Task: estimate the r2SCAN+rVV10 result for La₂SnBi₆ [C2/m].
Answer: lightness (L*) 83, CIE 1976 a* coordinate 0.00, colour coordinate b* 0.00 and C*_ab 0.00

Q: What does r2SCAN+rVV10 give for Y2Mg3P4 [P2/m]?
A: The atomic volume is 21.1 Å³ per atom.

Task: estimate the PBEsol ΔSCF, scaled to measurement result for BaY₂AlO₄N [I4/mcm].
Answer: estimated E_abs (Ce³⁺, lowest 4f→5d) 2.10 eV

Q: What does r2SCAN + spin-orbit coupling give for ordered BaTe₀.₅Se₁.₅ [Immm] (remark: The undoped crystal's own electrons and holes change the coefficient by 10 μV/K or more up to 10²¹ per cm³ at 300 K, up to 10²¹ at 600 K and up to 10²¹ at 900 K, and the second set's often at heavier doping and lower temperature too. Those values, of which some even have their sign reversed, hang on the overlap, and on giving electrons and holes the same relaxation time. r2SCAN can close a real gap. HSE06 gives these bands no gap)?
A: The 300 K conductivity-to-relaxation-time ratio (undoped) is 260 ×10¹⁸ per Ω m s, the 600 K conductivity-to-relaxation-time ratio (undoped) is 270 ×10¹⁸ per Ω m s and the 900 K conductivity-to-relaxation-time ratio (undoped) is 260 ×10¹⁸ per Ω m s.

Task: estimate the GGA-PBEsol result for ZnPdP [F-43m].
Answer: near-Fermi-level density of states (DOS, window half-width ≈ 0.2 eV) 0.428 states/eV per atom, average band velocity magnitude at E_F 7.226 10⁵ m/s, Drude ħω_p (rms average over x, y and z) 6.313 eV and ⟨ρλ⟩ (orientational average) 9.306 10⁻¹⁶ Ω m²

Task: estimate the r²SCAN result for Na₂Lu₂B₂TeO₁₀ [P2₁/c].
Answer: average electron effective mass 0.69 m_0

Task: estimate the r²SCAN result for Cu2C5NH4SBr [Pc].
Answer: elastic tensor component C44 11.7 GPa, elastic tensor component C55 9.9 GPa, elastic tensor component C66 6.4 GPa, elastic tensor component C15 -2.9 GPa, elastic tensor component C25 -6.0 GPa and elastic tensor component C35 -5.7 GPa

Q: What does SCAN+rVV10 give for LiHfNO [Pmmn]?
A: The atomic volume is 10.4 Å³ per atom.

Task: estimate the r²SCAN result for Na₄Ga₃Ge₃O₁₂I sodalite (at T = 600 K).
Answer: size of cubic forces relative to harmonic forces in per cent for classical thermal motion 24, percent of heat-carrying phonon scattering due to four-phonon processes 26 and wave-like tunneling share of κ_L in percent 39

Task: estimate the r2SCAN + spin-orbit coupling result for Sc₂MnSi [Amm2].
Answer: MAE per unit volume 0.11 MJ/m³, magnetic anisotropy field H_K 0.67 T, magnetic hardness parameter 0.90, BH_max limit 34 kJ/m³ and spin magnetization 0.41 T

Q: What does HSE06 + spin-orbit coupling give for conduction electrons in KScO₂ [R3̄m]?
A: The S (300 K, doping 1e+18 cm⁻³) is -563 uV/K, the S (300 K, doping 1e+19 cm⁻³) is -366 uV/K, the S (300 K, doping 1e+20 cm⁻³) is -179 uV/K and the S (300 K, doping 1e+21 cm⁻³) is -52 uV/K.

Task: estimate the r²SCAN result for KCa(NH2)3 [P21/c].
Answer: vibrational Helmholtz free energy at 50 K 182 meV atom⁻¹, vibrational Helmholtz free energy at 100 K 181 meV atom⁻¹, vibrational Helmholtz free energy at 200 K 172 meV atom⁻¹, vibrational Helmholtz free energy at 298 K 157 meV atom⁻¹, vibrational Helmholtz free energy at 600 K 82 meV atom⁻¹ and vibrational Helmholtz free energy at 1000 K -59 meV atom⁻¹

Task: estimate the r2SCAN+rVV10 result for In₃AsSe₃ [Cm].
Answer: gravimetric heat capacity at constant volume (298 K) 0.254 J g⁻¹ K⁻¹

Q: What does r2SCAN+rVV10 give for C₆H₄N₂O₄ [P2₁/c]?
A: The ⟨q_Bader⟩(C) is 0.10 e, the ⟨q_Bader⟩(H) is 0.15 e, the ⟨q_Bader⟩(O) is -0.48 e and the ⟨q_Bader⟩(N) is 0.39 e.

Q: What does r²SCAN give for Ti4GaAsN2 [P-6m2]?
A: The ε″ (interband, 3 eV) is 13 and the ε″ (interband, 5 eV) is 10.

Task: estimate the GGA-PBEsol result for Pt₂CoAl₃ [P4/mmm].
Answer: elastic stiffness coefficient c33 246.8 GPa, elastic stiffness coefficient c44 91.63 GPa, Poisson's ratio from the Hill-averaged bulk and shear moduli 0.341, polycrystalline longitudinal sound velocity 5.190 km/s, transverse sound velocity v_t of the polycrystalline aggregate 2.547 km/s and θ_D from elastic constants 359.8 K

Q: What does r²SCAN give for BaCaPtAs₂ [C2/m]?
A: The atomic volume is 25.8 Å³ per atom.

Q: What does r²SCAN give for Y₂Rh₃Al [R3̄m]?
A: The e-ph resistivity at 300 K (I ∥ ab) is 29.20 μΩ cm, the phonon-limited electrical resistivity ρ_c at 300 K is 12.07 μΩ cm, the electron-phonon mass enhancement parameter λ is 0.290 and the electron mean free path at 300 K is 8.525 nm.

Experiment gives EuCd2As2 (P-3m1) a bulk modulus of 60 GPa (powder, room-temperature synchrotron XRD in neon to 34.6 GPa).
Q: What does r2SCAN+rVV10 give for EuCd2As2 [P-3m1]?
A: The d ln M/d ln V is 0.01 and the bulk modulus (K) is 57.0 GPa.

Q: What does r2SCAN with HSE06 band edges give for O on Se's site in Sr2Bi2O2Se3 [C2/m] (site 4i at 0.37 0 0.29, in the growth that favours it most) (remark: further charges may be stable)?
A: The defect formation energy of the +2 charge state for E_F at the valence band edge is 0.54 eV, the defect formation energy of the -1 charge state for E_F at the valence band edge is 2.06 eV and the defect formation energy of the -2 charge state for E_F at the valence band edge is 3.16 eV.

Q: What does r²SCAN give for NaAgOsCl₆ [P3̄1c]?
A: The Os spin moment magnitude (with SOC) is 1.08 Bohr magnetons.

Task: estimate the mBEEF result for Ni₃Sn [Pmmn].
Answer: near-Fermi-level density of states (DOS, window half-width ≈ 0.4 eV) 0.873 states/eV per atom

Task: estimate the r2SCAN+rVV10 result for 6R-TaS2 [R3m].
Answer: worst-axis ρ_0λ 708 ×10⁻¹⁶ Ω m² and current spin polarization 7 %

Task: estimate the RPA@r2SCAN result for Ca2GeSiN4 [I-4].
Answer: ΔH_f -1.03 eV/atom

Task: estimate the r²SCAN result for CuGa₃ [Immm].
Answer: mean atoms-in-molecules (AIM) basin volume for Cu 14.5 Å^3 and mean atoms-in-molecules (AIM) basin volume for Ga 17.4 Å^3

Task: estimate the HSE result for CsRbNaP [P-3m1].
Answer: calculated band gap 1.05 eV

Task: estimate the r²SCAN result for PdSnTe [Pbca].
Answer: DOS at the Fermi level 0.16 per eV per atom

Q: What does LDA give for CBr₃F₃Ge [C2/m] (using the CCl₃F₃Ge cell parameters)?
A: The calculated smallest valence-to-conduction band gap at the same k-point is 2.606 eV.

Task: estimate the r²SCAN result for the (10-10) surface of D019 Fe3Sn [P63/mmc] (ending in Sn over Fe).
Answer: Δz of surface Sn (positive away from the slab center) 0.11 Å

Q: What does r2SCAN with HSE06 band edges give for H in an interstitial position in Mo₂O₄(P₂O₇) [Pnma]?
A: The number of unpaired electrons per defect of charge +1 is 0.00 and the number of unpaired electrons per defect of charge 0 is 1.

Q: What does r²SCAN give for rock-salt zinc oxide [Fm3̄m] (+1% strain along [001], no Poisson relaxation)?
A: The lowest zone-centre optic mode frequency (negative when imaginary) is 206.5 cm^-1.

Task: estimate the HSE06 with spin-orbit coupling result for BiSbC3H6Te2Cl2 [Pm].
Answer: HSE06 band gap including spin-orbit coupling 0.82 eV, VB-edge spin splitting Δ_v from HSE06 0.000 meV, linear spin-splitting coefficient at the valence band maximum (HSE06) 0.05 eV Å, relative weight of the Rashba component in the HSE06 valence-band-edge spin texture 49 %, proportion of spin along one axis at the top of the valence band (HSE06 functional) 98 % and overall uniaxial spin fraction at the valence band maximum in HSE06 98 %